First-principles data

r²SCAN+rVV10 gives Ba2HfAs3 (No. 63) a mean atoms-in-molecules (AIM) basin volume for Ba of 28.8 Å³, a mean atoms-in-molecules (AIM) basin volume for Hf of 15.7 Å³ and a mean atoms-in-molecules (AIM) basin volume for As of 35.5 Å³.
PBEsol+DMFT predicts that quaternary Heusler VFeCoSi has a largest paramagnetic-state d-shell local moment at long times of 0.699 Bohr magnetons and a largest unscreened (instantaneous) d-shell local moment of 1.792 Bohr magnetons.
DFT (r2SCAN) gives Ti3Zn2Al4 (No. 12) a real part of the dielectric constant at a wavelength of 633 nm of 4.3 and an ε″(633 nm) of 14.
r²SCAN+SOC predicts that Sc4SnN2Se (No. 187) has a density of electronic states g(E) within roughly 0.2 eV on either side of the Fermi level of 0.349 states/eV per atom.
r²SCAN+rVV10 shifted to the HSE06 gap predicts that K2BaThTe4 (No. 10) has a zero-frequency electronic refractive index of 2.40, a high-frequency dielectric constant ε_∞ of 5.77, an optical constant n at 589 nm of 2.69, a Δn(λ → ∞) of 0.158, a refractive-index anisotropy at 589 nm of 0.250 and an E_onset (direct absorption, α = 1/μm) of 2.69 eV.
a Pourbaix diagram (r²SCAN, with tabulated energies of ions and oxides) gives Hf3Ge2 (No. 127) (pH: 7) an energy above the Pourbaix hull at pH = 7 and E = 1.23 V of 8.22 eV per atom, a fraction of atoms, not counting oxygen and hydrogen, that pass into solution or the gas phase at pH 7 and a potential of 1.23 V of 0.00 % and a volume ratio of oxygen-containing solid products to the parent phase at pH 7 and 1.23 V of 1.7.
r²SCAN+rVV10 predicts that SnGe2TeSe2 (No. 36) has a distance to the convex hull of 86 meV/atom, an E_coh of 3.43 eV per atom, a ρ of 5.52 g/cm³ and a ΔH_f (incl. SOC) of -0.171 eV per atom.
MACE-MPA-0 (machine-learned potential) predicts that Pt4Ag2InGa (No. 123) (1 + 1 superlattice) has an elastic modulus C44 of 57.28 GPa, a ν (Hill average) of 0.366, a longitudinal acoustic velocity (polycrystalline average) of 3.669 km s⁻¹, a S-wave velocity of the polycrystalline material of 1.686 km s⁻¹ and a Debye temperature from elastic constants of 222.2 K.
DFT (r2SCAN) predicts that Ca3Ag3P (No. 63) has a silver 4d occupation number per atom of 9.9, an occupied Ag 4d band centre relative to E_F of -4.88 eV, a phosphorus 3p occupation number per atom of 5.0 and an occupied P 3p band centre relative to E_F of -2.50 eV.
DFT-PBEsol gives SrAg2PbS4 (No. 121) a wavenumber of the lowest-lying optical phonon at the Brillouin zone centre (negative if imaginary) of 53.11 cm-1.
r²SCAN+rVV10 predicts that AgGaGeSe4 (No. 82) (remark: without LO-TO splitting) has a highest-frequency Γ mode without LO–TO splitting of 280 cm-1.
r²SCAN+rVV10 gives a two-dimensional structure of Tl2ReBr6 (No. 12) (2 layers) (remark: not the ground state) a cleaving energy of 0.2 J/m².